DFT results

HfZr₃V₄N₄ (space group I4mm)
functional: PBEsol
remark: without LO-TO splitting
maximum zone-center phonon frequency (no LO-TO splitting): 560 1/cm

chalcopyrite CdGeAs₂, 2 GPa
functional: r2SCAN
min. optical phonon freq. at Γ (imag. as negative): 43.03 1/cm

Ru₂RhAl₃ (110) surface (space group P4/mmm), thickness t = 8.4 Å
functional: LDA
electronic density of states near the Fermi level (within about 0.2 eV): 0.768 states/eV per atom

SbSeCl (space group R-3m), isolated sheet, 1L
functional: r2SCAN+D4
CBM effective mass: 0.21 m0

Ga₇AlAs₈ (space group F-43m), O-on-As substitution, Wyckoff 16e, x = 0.38, y = 0.38, z = 0.38
functional: r2SCAN with HSE06 band edges
donor level (+/0) above E_v: 0.66 eV
donor level (+/0) below E_c: 0.80 eV
acceptor level (0/-) above E_v: 0.82 eV
acceptor level (0/-) below E_c: 0.64 eV

Ca2Ag2Al (space group Immm), neutral Ca vacancy, Ca-rich
functional: r2SCAN
formation energy E_f: 2.25 eV

NaPdTl2F6 (space group I4/mmm)
functional: PET-MAD-S 1.6 (machine-learned potential)
remark: without LO-TO splitting
maximum zone-center phonon frequency (no LO-TO splitting): 531 1/cm

YSc₂GaC (space group P4/mmm), at the lattice parameters of YSc₂AlC
functional: PBEsol
second-order elastic constant C33: 211.9 GPa
second-order elastic constant C44: 65.22 GPa
Poisson's ratio (Hill): 0.172
polycrystalline P-wave velocity: 6.570 km/s
aggregate shear-wave velocity V_S: 4.137 km/s
Debye temperature derived from elastic moduli: 504.2 K

C11b MoSi₂
functional: vdW-DF3-opt2
second-order elastic constant C33: 496 GPa
second-order elastic constant C44: 195 GPa
second-order elastic constant C66: 192 GPa
observed: C33 = 514 GPa (C11b, single crystal, 0 K values), C44 = 207 GPa (C11b, single crystal, 0 K values), C66 = 193.6 GPa

Ti₂IrGe₅ (space group C222)
functional: HSE06
electronic density of states near the Fermi level (within about 0.2 eV): 0.354 states/eV per atom

Hf₂MnCu (space group P4/mmm)
functional: r2SCAN
bare Drude plasma energy: 4.37 eV
smallest principal Drude plasma energy ħω_p: 3.13 eV
lowest plasmon energy: 17.13 eV
absorptance averaged over the solar spectrum in the opaque limit: 43 %
light transmittance τ_v of a 10 nm layer: 32 %
width of the photon-energy range with hyperbolic dispersion: 0.00 eV

RhPS₄ (space group P-1), temp. 600 K
functional: r2SCAN+rVV10
lattice thermal conductivity (κ_l) along [100]: 11 W m-1 K-1
lattice thermal conductivity along the b axis: 0.69 W m-1 K-1
lattice thermal conductivity κ_l in the c direction: 0.89 W m-1 K-1

Ca₄P₂Se (space group I-42d)
functional: PET-MAD, harmonic, on a structure that the potential relaxed and DFT didn't
lowest Γ-point optical phonon frequency from a machine-learned potential (negative if imaginary): 91 1/cm
ω_max(Γ) (MLIP, no LO-TO splitting): 286 1/cm
lowest phonon frequency at cell-doubling wavevectors from a machine-learning potential (negative if imaginary): 68 1/cm
frequency of the most unstable phonon mode with a machine-learned interatomic potential (negative, or 0 if all modes are stable): 0 1/cm
maximum phonon frequency (machine-learning potential): 336 1/cm
MLIP-predicted mean phonon wavenumber: 178 1/cm

VCo₆Si (space group P4/mmm)
functional: r2SCAN
V/N: 10.9 Å³/atom

CuInSn₂O₆ (space group R3), uniaxially strained by -1% along [11-20]
functional: r2SCAN
mean ε_trans: 0.381 %

Lu₂AlSi₂ (space group Immm)
functional: r2SCAN
V/N: 18.9 Å³/atom
observed: volume = 19.07 Å³/atom (diffraction)

AgCO₂ (space group P2₁/c)
functional: HSE06
computed direct gap E_g^dir: 4.06 eV
computed band gap including spin-orbit coupling: 3.99 eV

XeNO3F (space group P21/c)
functional: r2SCAN+rVV10
single-crystal elastic constant C46: -0.3 GPa

Rb₂BrF₇ (space group C2/c)
functional: HSE06
computed direct gap E_g^dir: 5.06 eV
computed band gap including spin-orbit coupling: 4.92 eV
computed lowest direct energy gap with spin–orbit effects: 4.92 eV

fluorite-type PtSn2 (space group Fm-3m), (111) surface, ending in Sn over Pt
functional: r2SCAN
workfunction: 4.27 eV

RbKCoCl₄ (space group P2₁/m)
functional: r2SCAN+U+rVV10
largest magnetic moment from the spin density integrated over an atomic sphere: 2.56 μB

monoclinic MoO₂(10-1)/CuCl(110) junction
functional: r2SCAN+rVV10
remark: this method failed a lab check: work of separation
work of separation: 0.236 J m⁻²

CsSbTe₂ (space group R3m)
functional: r2SCAN
CBM effective mass: 0.16 m0

SnICl (space group Pnma), hole-type charge carriers
functional: HSE06 + SOC
(PF/τ)_max (300 K): 19 ×10¹⁰ W/(m K² s)
(PF/τ)_max (600 K): 37 ×10¹⁰ W/(m K² s)
(PF/τ)_max (900 K): 45 ×10¹⁰ W/(m K² s)

Cs₂NaRhH₆ (space group P-3m1)
functional: r2SCAN
K_0: 12 GPa

SrY₂F₈ (space group C2/m)
functional: r2SCAN shifted to the HSE06 gap
direct absorption onset at α = 1 μm⁻¹: 9.56 eV
computed absorption onset relative to the band gap: 0.15 eV
direct absorption onset at α = 10 μm⁻¹: 10.56 eV
α at 589 nm (direct transitions only): 0.00 per μm
theoretical maximum power conversion efficiency of a 0.5 μm thick solar cell from direct absorption: 0.0 %

HgCd2Te3 (space group Cmc21)
functional: r2SCAN+rVV10
computed direct gap E_g^dir: 0.66 eV
computed band gap including spin-orbit coupling: 0.41 eV

Cr₈Co₆PdPt (space group P2/m)
functional: r2SCAN
average Cr-site bond length (14 nearest neighbors): 2.688 angstrom

Mo₅Cr₄ (space group I4/mmm), W-on-Mo substitution (14-fold site), 10% W-doped
functional: PBEsol
electronic density of states near the Fermi level (within about 0.4 eV): 0.786 states/eV per atom

Mg₄Zn₃CdSe₈ (space group C2)
functional: TM
hole effective mass m_h* harmonically averaged over directions: 0.412 m0

C4H14Li2O12P4 (space group C2/c)
functional: r2SCAN+rVV10
ΔE_f: -1.29 eV atom⁻¹

Cs₃K₂TcO₆ (space group C2/m)
functional: r2SCAN
computed bandgap: 1.89 eV